DFT results

Within PBEsol+DMFT, Se₆Ti₂V [C2/m] (in the Mo₂VSe₆ lattice) is found to have a largest long-lived d-shell local moment in the paramagnetic state of 0.765 Bohr magnetons, a maximum instantaneous local moment of a d shell of 1.953 Bohr magnetons and a quasiparticle mass renormalization of 1.450.

Within r2SCAN+rVV10 with HSE06 band edges, the tetragonal ThOS(001)/hexagonal CdS(101̄0) interface is found to have a valence-band edge of ThOS above that of CdS of -0.17 eV and a conduction-band edge of ThOS above that of CdS of -0.51 eV.

AuGdIn [P6̄2m] was studied in DFT (r2SCAN), where its bulk modulus B equals 91 GPa.

Within DFT (r2SCAN), In₃Pt [Cmcm] is found to have a bulk modulus B of 88 GPa.

the interface of Sn₀.₁₂₅Ge₀.₈₇₅ with Ge₀.₃₁₂₅Si₀.₆₈₇₅ grown on Si₀.₂₅Ge₀.₇₅(001) was studied in HSE06 with spin–orbit coupling, where its conduction-band edge of Ge0.3125Si0.6875 above that of Sn0.125Ge0.875 equals -0.370 eV, its valence-band edge of Sn0.125Ge0.875 above that of Ge0.3125Si0.6875 equals 0.761 eV and its calculated E_g(Ge0.3125Si0.6875) equals 0.730 eV.

Within r2SCAN+U, NaO₅TaV [C2/c] is found to have an EFG tensor eigenvalue V_zz for Na of 1.28 ×10²¹ V/m², an EFG asymmetry (Na) of 0.50, an absolute value of the nuclear quadrupole coupling constant of sodium of 3.21 MHz, a highest Na NQR frequency of 1.67 MHz, an EFG tensor eigenvalue V_zz for Ta of -16.4 ×10²¹ V/m² and an EFG asymmetry (Ta) of 0.19.

Within r2SCAN+rVV10, the hexagonal Dy(0001)/rhombohedral Ga₂O₃(0001) interface (remark: this method failed a lab check: work of separation) is found to have an interfacial work of separation of 3.04 J/m².

Within DFT (r2SCAN), AgRbSSe₂Zr [P2₁/m] is found to have a r2SCAN band gap without spin-orbit coupling of 0.70 eV.

IrLaP₂Pd [P4/nmm] was studied in DFT (r2SCAN), where its spectral reflectance R(λ) at 450 nm equals 35 %, its spectral reflectance R(λ) at 550 nm equals 36 %, its spectral reflectance R(λ) at 633 nm equals 41 % and its spectral reflectance R(λ) at 650 nm equals 43 %.

Within r2SCAN+U, CrF₆Mg [P312] is found to have a magnetization M of 0.00 Bohr magnetons per atom.

Within hybrid DFT (HSE06), Ce₂N₆NpU [P2₁/c] is found to have a calculated minimum direct band gap of 1.04 eV.

the tetragonal SrGa₄(112)/trigonal HfS₂(0001) interface was studied in r2SCAN+rVV10 (remark: this method failed a lab check: work of separation), where its interfacial work of separation equals 0.62 J/m².

Within DFT (r2SCAN), a (110) slab of CaLaZn₃ [Cmcm] (outermost layer La, subsurface Ca) is found to have a γ_surf of 0.85 J/m².

Ni on Hf's site in HfO2 [P42/nmc] was studied in r2SCAN with HSE06 band edges (remark: further charges may be stable), where its trap level E_t − E_v (2+/-) equals 1.49 eV and its trap depth E_c − E_t (2+/-) equals 4.88 eV.

Within DFT (PBEsol), BaLi₃ [Pmmm] is found to have a lowest Γ-point phonon frequency excluding acoustic modes (imaginary reported as negative) of 103.4 1/cm, an electron-phonon mass enhancement parameter λ of 0.523 and an electronic MFP λ_e (T = 300 K) of 4.099 nm.

Within r2SCAN and HSE06, CuN₂O₆ [Pmn2₁] (remark: signs depend on the cell's orientation) is found to have a piezoelectric stress constant (e15) of 0.02 C/m2, a piezoelectric stress constant (e24) of -0.10 C/m2, a piezoelectric stress constant (e31) of 0.01 C/m2, a piezoelectric stress constant (e32) of -0.20 C/m2 and a piezoelectric stress constant (e33) of -0.08 C/m2.

Within DFT (r2SCAN), Al₂Hf₆Pt [P6̄2m] (uniaxial strain ε = +0.8% along [11̄00]) is found to have a calculated E_g of 0.00 eV.

Within r2SCAN with HSE06 band edges, a substitutional aluminum impurity at the zirconium site in GeO₈Zr₃ [I4̄2m] (4d site at (0, 0.5, 0.25)) (remark: further charges may be stable) is found to have a number of unpaired electrons in the +2 charge state of 1 and a number of unpaired electrons in the -1 charge state of 0.00.

Within DFT (r2SCAN), TiW₅ [Cmmm] is found to have a plasma energy ħω_p of 6.14 eV, an rms Fermi velocity ⟨v_F²⟩^(1/2) of 6.75 ×10⁵ m/s, an interconnect figure of merit ρλ of 9.66 ×10⁻¹⁶ Ω m², a lowest plasma frequency ω_p of 5.87 eV, a largest principal plasma frequency of 6.50 eV and a ρλ along the most favorable axis of 8.75 ×10⁻¹⁶ Ω m².

Within HSE06 with spin-orbit coupling, TeZn is found to have a valley splitting at the valence band maximum (HSE06) of 0.000 meV and a difference between the minimum direct gap and the fundamental gap (HSE06+SOC) of 0.00 eV.

Al₅Si [P6̄2m] was studied in AM05, where its average DOS within approximately ±0.2 eV of the Fermi level equals 0.450 states/eV per atom.

Ce₄O₉Th [I4̄] was studied in r2SCAN+U (remark: One compound that might be among its lowest competing phases, Ce16O27 (from the Materials Project, space group P1, with 86 atoms in its primitive cell), went uncalculated, so the energy above the hull may be too low), where its ΔE_hull equals 26 meV per atom.

Within r2SCAN+rVV10 with HSE06 band edges, the cubic Cu₃NbS₄(110)/rhombohedral KLaS₂(0001) interface is found to have a valence-band edge of Cu₃NbS₄ above that of KLaS₂ of 0.39 eV and a conduction-band edge of Cu₃NbS₄ above that of KLaS₂ of -0.48 eV.

BaHfO₈V₂ [P3̄m1] was studied in CHGNet 0.3.0 (machine-learned potential), where its stiffness matrix element C44 equals 18.10 GPa, its Poisson's ratio from the Hill-averaged bulk and shear moduli equals 0.326, its polycrystalline P-wave velocity equals 4.152 km s⁻¹, its isotropic aggregate V_S equals 2.108 km s⁻¹ and its Debye temperature (elastic) equals 271.6 K.